DFT results

Within r2SCAN meta-GGA, Co5Si3 (P63/mcm) is found to have an E_above_hull of 47 meV atom⁻¹, an E_coh of 5.02 eV/atom, a total DOS at the Fermi energy of 0.59 per eV per atom, a Sommerfeld constant without mass enhancement of 11.12 mJ/(mol K²) and a crystallographic density Dx of 7.20 g/cm3.
Within r2SCAN meta-GGA, NbMn₃Na₄S₈ (R-3m, rhombohedral) is found to have an E_above_hull of 29 meV atom⁻¹, an E_coh of 3.95 eV/atom, a total DOS at the Fermi energy of 0.37 per eV per atom, a Sommerfeld constant without mass enhancement of 13.8 mJ/(mol K²) and a crystallographic density Dx of 3.29 g/cm3.
Pt₉Cr₂Mo (P4/mmm, tetragonal) was studied in r2SCAN meta-GGA, where its E_above_hull equals 19 meV atom⁻¹, its E_coh equals 5.62 eV/atom, its total DOS at the Fermi energy equals 1.03 per eV per atom, its Sommerfeld constant without mass enhancement equals 29.3 mJ/(mol K²), its crystallographic density Dx equals 18.04 g/cm3 and its ΔEf with SOC equals -0.299 eV/atom.
Cr₄Mo₃W (Pmmm, orthorhombic) was studied in r2SCAN meta-GGA, where its E_above_hull equals 173 meV atom⁻¹, its E_coh equals 4.68 eV/atom, its total DOS at the Fermi energy equals 0.46 per eV per atom, its Sommerfeld constant without mass enhancement equals 8.80 mJ/(mol K²) and its crystallographic density Dx equals 10.34 g/cm3.
Co4RhIr (F-43m) was studied in r2SCAN meta-GGA, where its E_above_hull equals 1 meV atom⁻¹, its E_coh equals 5.26 eV/atom, its total DOS at the Fermi energy equals 0.61 per eV per atom, its Sommerfeld constant without mass enhancement equals 8.64 mJ/(mol K²), its crystallographic density Dx equals 12.22 g/cm3 and its ΔEf with SOC equals -0.010 eV/atom.
Within r2SCAN meta-GGA, TaCuCa₂O₆ (P2₁/m, monoclinic) is found to have an E_above_hull of 97 meV atom⁻¹, an E_coh of 5.90 eV/atom, a total DOS at the Fermi energy of 0.05 per eV per atom, a Sommerfeld constant without mass enhancement of 1.3 mJ/(mol K²), a crystallographic density Dx of 5.88 g/cm3 and a ΔEf with SOC of -2.596 eV/atom.
Within r2SCAN meta-GGA, AlMg₄Y₅ (P4/mmm, tetragonal) is found to have an E_above_hull of 9 meV atom⁻¹, an E_coh of 3.29 eV/atom, a total DOS at the Fermi energy of 0.69 per eV per atom, a Sommerfeld constant without mass enhancement of 16.3 mJ/(mol K²) and a crystallographic density Dx of 3.53 g/cm3.
NbGe2 (P6222) was studied in r2SCAN meta-GGA, where its E_above_hull equals 0.0 meV atom⁻¹, its E_coh equals 5.06 eV/atom, its total DOS at the Fermi energy equals 0.47 per eV per atom, its Sommerfeld constant without mass enhancement equals 3.33 mJ/(mol K²) and its crystallographic density Dx equals 8.15 g/cm3. Experiment gives it a Sommerfeld coefficient of 7.35 mJ/(mol K²) (by heat capacity, on a single crystal) and a density of 8.295 g/cm³ (CrSi2 type, X-ray density).
PbTa3S6 (P63/mcm) was studied in r2SCAN meta-GGA, where its E_above_hull equals 0.0 meV atom⁻¹, its E_coh equals 5.63 eV/atom, its total DOS at the Fermi energy equals 0.26 per eV per atom, its Sommerfeld constant without mass enhancement equals 6.2 mJ/(mol K²), its crystallographic density Dx equals 7.17 g/cm3 and its ΔEf with SOC equals -1.161 eV/atom.
Al₄Ta₂Y (I4/mmm, tetragonal) was studied in r2SCAN meta-GGA, where its E_above_hull equals 6 meV atom⁻¹, its E_coh equals 5.34 eV/atom, its total DOS at the Fermi energy equals 0.38 per eV per atom, its Sommerfeld constant without mass enhancement equals 6.30 mJ/(mol K²), its crystallographic density Dx equals 7.23 g/cm3 and its ΔEf with SOC equals -0.433 eV/atom.
Within r2SCAN meta-GGA, Co₃Mn₄ (R-3, rhombohedral) is found to have an E_above_hull of 49 meV atom⁻¹, an E_coh of 4.03 eV/atom, a total DOS at the Fermi energy of 0.56 per eV per atom, a Sommerfeld constant without mass enhancement of 9.31 mJ/(mol K²) and a crystallographic density Dx of 7.91 g/cm3.
Within r2SCAN meta-GGA, Cu₅Hf₃ (P4/mmm, tetragonal) is found to have an E_above_hull of 60 meV atom⁻¹, an E_coh of 4.95 eV/atom, a total DOS at the Fermi energy of 0.37 per eV per atom, a Sommerfeld constant without mass enhancement of 7.04 mJ/(mol K²), a crystallographic density Dx of 11.57 g/cm3 and a ΔEf with SOC of -0.128 eV/atom.
Within r2SCAN meta-GGA, Au₁₀BaSb (Pmmm, orthorhombic) is found to have an E_above_hull of 82 meV atom⁻¹, an E_coh of 3.42 eV/atom, a total DOS at the Fermi energy of 0.34 per eV per atom, a Sommerfeld constant without mass enhancement of 9.7 mJ/(mol K²), a crystallographic density Dx of 14.44 g/cm3 and a ΔEf with SOC of -0.186 eV/atom.
Os₇Er₄Ge₆ (Im-3m, cubic) was studied in r2SCAN meta-GGA (remark: 4f levels left out), where its E_above_hull equals 16 meV atom⁻¹, its total DOS at the Fermi energy equals 0.88 per eV per atom, its Sommerfeld constant without mass enhancement equals 35.0 mJ/(mol K²), its crystallographic density Dx equals 14.22 g/cm3 and its ΔEf with SOC equals -0.514 eV/atom.
Within r2SCAN meta-GGA, HfTiPd (P4/nmm) is found to have an E_above_hull of 13 meV atom⁻¹, an E_coh of 5.52 eV/atom, a total DOS at the Fermi energy of 0.60 per eV per atom, a Sommerfeld constant without mass enhancement of 4.23 mJ/(mol K²), a crystallographic density Dx of 10.46 g/cm3 and a ΔEf with SOC of -0.471 eV/atom.
Sc3NiZn8 (R3m) was studied in r2SCAN meta-GGA, where its E_above_hull equals 69 meV atom⁻¹, its E_coh equals 2.68 eV/atom, its total DOS at the Fermi energy equals 0.50 per eV per atom, its Sommerfeld constant without mass enhancement equals 14.2 mJ/(mol K²) and its crystallographic density Dx equals 6.37 g/cm3.
PtNi₂Si (P4/mmm, tetragonal) was studied in r2SCAN meta-GGA, where its E_above_hull equals 64 meV atom⁻¹, its E_coh equals 5.36 eV/atom, its total DOS at the Fermi energy equals 0.37 per eV per atom, its Sommerfeld constant without mass enhancement equals 3.48 mJ/(mol K²), its crystallographic density Dx equals 11.93 g/cm3 and its ΔEf with SOC equals -0.439 eV/atom.
Cu₂Ni₅Ta (I4/mmm, tetragonal) was studied in r2SCAN meta-GGA, where its E_above_hull equals 22 meV atom⁻¹, its E_coh equals 5.02 eV/atom, its total DOS at the Fermi energy equals 0.49 per eV per atom, its Sommerfeld constant without mass enhancement equals 9.28 mJ/(mol K²), its crystallographic density Dx equals 10.89 g/cm3 and its ΔEf with SOC equals -0.152 eV/atom.
IrRhCaSi₂ (I-4m2, tetragonal) was studied in r2SCAN meta-GGA, where its E_above_hull equals 0.0 meV atom⁻¹, its E_coh equals 5.84 eV/atom, its total DOS at the Fermi energy equals 0.26 per eV per atom, its Sommerfeld constant without mass enhancement equals 3.05 mJ/(mol K²), its crystallographic density Dx equals 7.81 g/cm3 and its ΔEf with SOC equals -1.030 eV/atom.
InAg₂BaTe₄ (I-42m, tetragonal) was studied in r2SCAN+rVV10, where its E_above_hull equals 55 meV atom⁻¹, its E_coh equals 3.32 eV/atom, its total DOS at the Fermi energy equals 0.43 per eV per atom, its Sommerfeld constant without mass enhancement equals 8.00 mJ/(mol K²), its crystallographic density Dx equals 6.26 g/cm3 and its ΔEf with SOC equals -0.665 eV/atom.
Within r2SCAN meta-GGA, AlGaZr₄ (P4/mcc, tetragonal) is found to have an E_above_hull of 23 meV atom⁻¹, an E_coh of 5.31 eV/atom, a total DOS at the Fermi energy of 0.86 per eV per atom, a Sommerfeld constant without mass enhancement of 12.18 mJ/(mol K²) and a crystallographic density Dx of 6.18 g/cm3.
InCo₄S₈ (F-43m, cubic) was studied in r2SCAN meta-GGA, where its E_above_hull equals 78 meV atom⁻¹, its E_coh equals 3.93 eV/atom, its total DOS at the Fermi energy equals 0.84 per eV per atom, its Sommerfeld constant without mass enhancement equals 25.7 mJ/(mol K²) and its crystallographic density Dx equals 4.40 g/cm3.
Within r2SCAN meta-GGA, BaCaInGa (F-43m) is found to have an E_above_hull of 125 meV atom⁻¹, an E_coh of 2.77 eV/atom, a total DOS at the Fermi energy of 0.43 per eV per atom, a Sommerfeld constant without mass enhancement of 4.04 mJ/(mol K²) and a crystallographic density Dx of 4.76 g/cm3.
Ca2YSe3 (Immm) was studied in r2SCAN+rVV10, where its E_above_hull equals 20 meV atom⁻¹, its E_coh equals 5.03 eV/atom, its total DOS at the Fermi energy equals 0.30 per eV per atom, its Sommerfeld constant without mass enhancement equals 4.20 mJ/(mol K²) and its crystallographic density Dx equals 4.54 g/cm3.